According to r²SCAN+rVV10, monoclinic ordered Rb3AuI1.5Cl0.5 in C2/m has a convex hull distance ΔE_hull of 49 meV/atom, an E_coh of 2.80 eV atom⁻¹, a calculated density of 4.22 g/cm3 and a heat of formation with spin-orbit effects included of -1.243 eV atom⁻¹.
According to DFT (r2SCAN), orthorhombic intermetallic YNiAl in Pbcm has an interband ε_2 at 0.5 eV of 81, an interband ε_2 at 0.75 eV of 51, an interband ε_2 at 1 eV of 34, an interband ε_2 at 1.25 eV of 28, an interband ε_2 at 1.5 eV of 21 and an interband ε_2 at 2 eV of 17.
According to DFT (r2SCAN), monoclinic ordered In0.5GaAl0.5O3 in C2/c (temperature: 300 K) has a cubic anharmonic force as a percentage of the harmonic force at classical thermal displacements of 14, a four-phonon scattering as a percentage of all scattering of heat-carrying phonons of 4 and a percentage of κ_lat carried by phonon coherences of 3.
At the r²SCAN+rVV10 level, InTi3S6 in P-3m1 shows a real part of the dielectric function at 633 nm of 6.2 and an imaginary part of the dielectric constant at a wavelength of 633 nm of 16.
At the WC level, Li2PdSb in F-43m shows a calculated band gap of 0.00 eV.
At the DFT (r2SCAN) level, CdTiO3 in Pmc21 shows a number of electrons in occupied 4d states per Cd atom of 9.9, a barycentre of the filled part of the Cd 4d band referenced to the valence band edge E_v of -6.43 eV, a number of electrons in occupied 3d states per Ti atom of 2.0, a barycentre of the filled part of the Ti 3d band referenced to the valence band edge E_v of -3.16 eV, a number of electrons in occupied 2p states per O atom of 5.0 and a barycentre of the filled part of the O 2p band referenced to the valence band edge E_v of -2.20 eV.
At the DFT-LDA level, cubic intermetallic Ti2MoIr (221) in Fm-3m shows a work function Φ of 4.20 eV.
According to DFT (r2SCAN), Ca2Pd6Si3 in P-62m (remark: metallic, and in good metals electrons carry most of the heat) has a bulk-to-shear modulus ratio of 2.76, a speed of sound (longitudinal) of 4.97 km/s, a sound velocity v_T (shear mode) of 2.45 km/s, a mean sound speed of 2.76 km/s, a Debye temperature T_D of 315 K and a minimum lattice thermal conductivity κ_min of 0.81 W/m·K.
At the HISS level, tetragonal AgGaGeO4 in I-4 (using the AgAlGeO4 cell parameters) shows a calculated band gap of 3.80 eV.
According to DFT (r2SCAN), orthorhombic ordered W0.5Mo0.5 in Cmmm has a ħω_p of 7.88 eV, a root-mean-square Fermi velocity of 9.07 ×10⁵ m/s, a ρ·λ of 7.55 ×10⁻¹⁶ Ω m², a min. plasma freq. of 7.83 eV, a maximum plasma frequency of 7.94 eV and an electrical resistivity times electron mean free path (ρ·λ) for transport along the best axis of 7.47 ×10⁻¹⁶ Ω m².
When CdTe (F-43m) is measured, the volume is 34.01 Å³/atom (diffraction). At the SCAN+rVV10 level, cubic CdTe shows an average volume per atom of 34.3 Å³ per atom.
At the DFT-LDA level, cubic intermetallic Ni7Cu in Fm-3m (remark: doubtful) shows an average DOS within approximately ±0.2 eV of the Fermi level of 1.441 states/eV per atom.
According to DFT (r2SCAN), tetragonal intermetallic Sc5In2Bi in I4/mcm has a number of electrons in occupied 6s states per Bi atom of 1.7, a centre of gravity of the occupied Bi 6s states with respect to the Fermi energy of -11.70 eV, a number of electrons in occupied 6p states per Bi atom of 3.9 and a centre of gravity of the occupied Bi 6p states with respect to the Fermi energy of -3.30 eV.
At the hybrid DFT (HSE06) level, monoclinic Fr5IrO6 (francium iridium oxide) in C2/m shows a largest absolute integrated magnetization in any Ir atomic sphere of 0.79 μ_B and a largest absolute integrated magnetization in any O atomic sphere of 0.21 μ_B.
At the DFT (r2SCAN) level, tetragonal Mo4TcSiB2 in I4/mcm shows a compression modulus of 293 GPa.
At the DFT (r2SCAN) level, orthorhombic intermetallic Mo2PdPt3 in Pmm2 shows a λ at the reflectance dip of 700 nm and a reflectance R(λ_dip) of 60 %.
According to DFT (PBEsol), Al3Sn in Pm-3m has an E_form of 0.12 eV atom⁻¹.
At the r²SCAN+rVV10 level, a film of tetragonal Hf5Te4 (110) on rock-salt HoS (100) shows a W_sep of 1.10 J/m2, a d_min (film–substrate) of 2.72 Å and a ΔΦ (Hf5Te4 relative to HoS) of 1.14 eV.
According to r²SCAN with HSE06 band edges, the vanadium self-interstitial in tetragonal Ta9VO25 (tantalum vanadium oxide) in I-4 (remark: further charges may be stable) has an E(5+/4+) - E_VBM of 0.67 eV, an E_CBM - E(5+/4+) of 3.38 eV, an E(4+/3+) - E_VBM of 1.91 eV, an E_CBM - E(4+/3+) of 2.14 eV, an E(3+/2+) - E_VBM of 3.37 eV and an E_CBM - E(3+/2+) of 0.68 eV.
According to r²SCAN+U, rhombohedral Co2Ti3P6TeO24 in R3 has an average atomic basin volume of cobalt from Bader analysis of 11.1 Å3, an average atomic basin volume of titanium from Bader analysis of 7.5 Å3, an average atomic basin volume of phosphorus from Bader analysis of 2.8 Å3, an average atomic basin volume of tellurium from Bader analysis of 14.6 Å3 and an average atomic basin volume of oxygen from Bader analysis of 15.2 Å3.
At the optPBE-vdW level, magnesium replacing vanadium in tetragonal ZnV2O4 (zinc vanadium oxide) in I4_1/amd (1/8 substitution) shows an average DOS within approximately ±0.4 eV of the Fermi level of 0.542 states/eV per atom, a spin polarization around the Fermi energy of 5.91 %, a cell spin magnetic moment of 1.509 μ_B and a largest atomic spin magnetic moment of 1.471 μ_B.
At the hybrid DFT (HSE06) level, rhombohedral Sr3Sc4O9 (strontium scandium oxide) in R3 shows a calculated widest DOS gap near the Fermi level E_F of 5.069 eV and a calculated energy gap between occupied and unoccupied states of 5.069 eV.
At the DFT (r2SCAN) level, cubic intermetallic Zr6GaSn in Pm-3 shows a number of electrons in occupied 4d states per Zr atom of 3.1, a centre of gravity of the occupied Zr 4d states with respect to the Fermi energy of -1.50 eV, a number of electrons in occupied 4s states per Ga atom of 1.2, a centre of gravity of the occupied Ga 4s states with respect to the Fermi energy of -6.71 eV, a number of electrons in occupied 4p states per Ga atom of 2.6 and a centre of gravity of the occupied Ga 4p states with respect to the Fermi energy of -2.20 eV.
At the DFT (r2SCAN) level, V6Mo5Ni in Immm shows a number of electrons in occupied 3d states per V atom of 3.9, a centre of gravity of the occupied V 3d states with respect to the Fermi energy of -1.89 eV, a number of electrons in occupied 4d states per Mo atom of 5.4, a centre of gravity of the occupied Mo 4d states with respect to the Fermi energy of -2.36 eV, a number of electrons in occupied 3d states per Ni atom of 8.7 and a centre of gravity of the occupied Ni 3d states with respect to the Fermi energy of -2.43 eV.
At the DFT (r2SCAN) level, rhombohedral Zr3Ru4Sb (zirconium ruthenium antimonide) in R-3m shows a calculated density of 9.71 g/cm3.
At the DFT (r2SCAN) level, rhombohedral Nb3C2 (niobium carbide) in R-3c shows a real part of the dielectric function at 633 nm of 3.5 and an imaginary part of the dielectric constant at a wavelength of 633 nm of 29.
According to r²SCAN+rVV10, a film of delafossite PtCoO2 (0001) on rhombohedral NaInS2 (10-14) has a d_min (film–substrate) of 2.28 Å and an interfacial dipole of 1.71 eV.
According to r²SCAN+rVV10, monoclinic ZnIn2Cl2F2 in C2/m has a number of electrons in occupied 3d states per Zn atom of 10, a barycentre of the filled part of the Zn 3d band referenced to the valence band edge E_v of -6.56 eV, a number of electrons in occupied 5s states per In atom of 1.7, a barycentre of the filled part of the In 5s band referenced to the valence band edge E_v of -2.53 eV, a number of electrons in occupied 5p states per In atom of 0.7 and a barycentre of the filled part of the In 5p band referenced to the valence band edge E_v of -3.75 eV.
According to r²SCAN+rVV10, 2H-GdI2 has a convex hull distance ΔE_hull of 0.0 meV/atom, an E_coh of 3.93 eV atom⁻¹, a calculated density of 6.24 g/cm3 and a heat of formation with spin-orbit effects included of -1.516 eV atom⁻¹.
At the r²SCAN with spin–orbit coupling level, trigonal InCrWO6 (indium chromium tungsten oxide) in P-31c shows a Cr orbital moment for magnetization along the c axis of -0.025 μ_B, a W orbital moment for magnetization along the c axis of -0.002 μ_B, a m_orb(Cr) for M ∥ [1 −1 0] of -0.025 μ_B and a m_orb(W) for M ∥ [1 −1 0] of -0.005 μ_B.
At the DFT (r2SCAN) level, monoclinic Na5AuO4 (sodium gold oxide) in C2/m shows a phonon cutoff frequency of 594 cm⁻¹, a highest LO phonon frequency at Γ of 594 cm⁻¹, a ⟨ω_ph⟩ of 278 cm⁻¹, a Debye temperature from the mean phonon frequency of 533 K, a maximum phonon gap of 24 cm⁻¹ and a zero-point energy of 51.7 meV/atom.
According to DFT (PBEsol), rhombohedral ordered In0.8Al0.2As0.2Sb0.8 in R3m (-1% isotropic strain within the (0001) plane) has a strain energy of 2.003 meV/atom and an avg. in-plane stress (+ = tension) of -0.997 GPa.